Computed values

Compound & Symmetry & Theory & Result & experiment \\
\hline
gillespite I (BaFeSi$_4$O$_{10}$) & - & PBE & Fe spin moment 3.33 μB & - \\
Fe2MnSi & Fm-3m & r2SCAN+D3 & Fe spin moment 0.86 μB; Mn spin moment 2.73 μB & ordered moment = 2.3 μB (L2_1 full Heusler, for Mn, neutron diffraction) \\
Y3Fe5O12 & Ia-3d & r2SCAN+U & Fe spin moment 3.98 μB & ordered moment = 3.75 μB (garnet, for Fe, octahedral (a) site, polarized neutron diffraction) \\